Simulation summary

Cu1 O3 Sr2 in Immm / r2SCAN+rVV10 / calculated smallest valence-to-conduction band separation at the same k-point 1.24 eV [observed: optical gap = 1.5 eV (roughly, the absorption edge, at an unstated temperature)]
F4 Mg1 O4 P2 in I-4 / HSE / calculated smallest valence-to-conduction band separation at the same k-point 7.77 eV
Cs3NbF8 in I-42m / r²SCAN / calculated smallest valence-to-conduction band separation at the same k-point 4.63 eV
Lu2 O4 Sr1 in Cmcm / HSE / calculated smallest valence-to-conduction band separation at the same k-point 4.85 eV / mass density 8.39 g/cm3 / formation energy with respect to competing phases 32 meV/atom
F6 Na3 Tl1 in C2/m / HSE / calculated smallest valence-to-conduction band separation at the same k-point 5.62 eV
F4 N2 Ra1 V1 in I-4m2 / r2SCAN+U / calculated smallest valence-to-conduction band separation at the same k-point 0.96 eV
TlSb4F13 in I-4 / HSE / calculated smallest valence-to-conduction band separation at the same k-point 6.15 eV
Ge1 K4 O20 V7 in Pc / r2SCAN+U / calculated smallest valence-to-conduction band separation at the same k-point 1.31 eV
LaBi2Te2I5 in C2/m / HSE06+D3 / calculated smallest valence-to-conduction band separation at the same k-point 1.45 eV / mass density 6.53 g/cm3 / formation energy with respect to competing phases 59 meV/atom
Ga2 In1 N3 in Cmc21 / HSE / calculated smallest valence-to-conduction band separation at the same k-point 2.19 eV / mass density 6.52 g/cm3 / formation energy with respect to competing phases 37 meV/atom
Cl2 Mn1 in P-1 / r2SCAN+U / calculated smallest valence-to-conduction band separation at the same k-point 4.33 eV
K4 O3 in C2/m / HSE / calculated smallest valence-to-conduction band separation at the same k-point 3.68 eV
K1 La1 S4 in P4/nbm / r²SCAN / calculated smallest valence-to-conduction band separation at the same k-point 2.04 eV
Sb1 Sr3 Te3 Y1 in P4/mmm / HSE / calculated smallest valence-to-conduction band separation at the same k-point 0.71 eV
K2 O7 S2 in C2 / HSE / calculated smallest valence-to-conduction band separation at the same k-point 7.40 eV
Be2 F6 Mg1 in I-42m / HSE / calculated smallest valence-to-conduction band separation at the same k-point 9.42 eV
MnGeTe3 in Cc / r²SCAN / calculated smallest valence-to-conduction band separation at the same k-point 0.63 eV
Au1 F4 Tl1 in I4/mcm / HSE / calculated smallest valence-to-conduction band separation at the same k-point 2.67 eV
Be2HCl3 in C2 / r2SCAN+rVV10 / calculated smallest valence-to-conduction band separation at the same k-point 6.81 eV
Mo1 O6 Sr3 in P21/c / HSE / calculated smallest valence-to-conduction band separation at the same k-point 3.90 eV
double perovskite Ba2MnMoO6 / r2SCAN+U / calculated smallest valence-to-conduction band separation at the same k-point 1.53 eV
Cl4 O3 Ta2 in C2/m / HSE / calculated smallest valence-to-conduction band separation at the same k-point 4.30 eV
Cl6 Li1 Lu1 Tl2 in Fm-3m / HSE / calculated smallest valence-to-conduction band separation at the same k-point 5.38 eV
F12 Mn3 Na5 in P-1 / r2SCAN+U / calculated smallest valence-to-conduction band separation at the same k-point 0.62 eV
ε-FeO(OH) / HSE / calculated smallest valence-to-conduction band separation at the same k-point 3.27 eV
Ga1 K1 Sr2 Te4 in I-42m / HSE / calculated smallest valence-to-conduction band separation at the same k-point 2.39 eV / mass density 4.85 g/cm3 / formation energy with respect to competing phases 100 meV/atom
Ca1 H3 K1 O3 in R3c / HSE / calculated smallest valence-to-conduction band separation at the same k-point 5.29 eV
Bi1 Ge2 P3 in Pnma / r2SCANh / calculated smallest valence-to-conduction band separation at the same k-point 2.00 eV / mass density 5.01 g/cm3
vaterite CaCO3 (Ama2 model) / HSE / calculated smallest valence-to-conduction band separation at the same k-point 7.03 eV
Cs2 I5 N1 O1 Os1 in I4mm / HSE / calculated smallest valence-to-conduction band separation at the same k-point 2.69 eV / calculated band gap with SOC 2.25 eV
V3O6(AsO4) in P-4m2 / HSE / calculated smallest valence-to-conduction band separation at the same k-point 3.03 eV
monoclinic LiYO2 / HSE / calculated smallest valence-to-conduction band separation at the same k-point 5.80 eV